First ionization energy
- antimony: 8.61 eV
- tellurium: 9.01 eV
- iodine: 10.45 eV
- xenon: 12.13 eV
- cesium: 3.89 eV
- barium: 5.21 eV